DFT results

Compound	Space group	Method	Result	experiment
In2Ni3S2	R-3m, rhombohedral	PBEsol	density 7.129 g/cm³; mean distance to the nearest neighbour 2.299 Å; lattice constant a 5.320 Å; lattice constant c 13.39 Å; mean distance from the In site to its first shell of neighbours 2.725 Å	a = 5.37, c = 13.53 Å (shandite, 300 K, hexagonal setting, X-ray diffraction)
C2SiTi	P3m1, trigonal	PBEsol	hole mass (harmonic mean over directions) 0.324 m_e; shear modulus (Hill average) 77.87 GPa; Young's modulus (Hill average) 204.1 GPa; elastic constant C11 347.9 GPa; elastic constant C12 133.0 GPa	-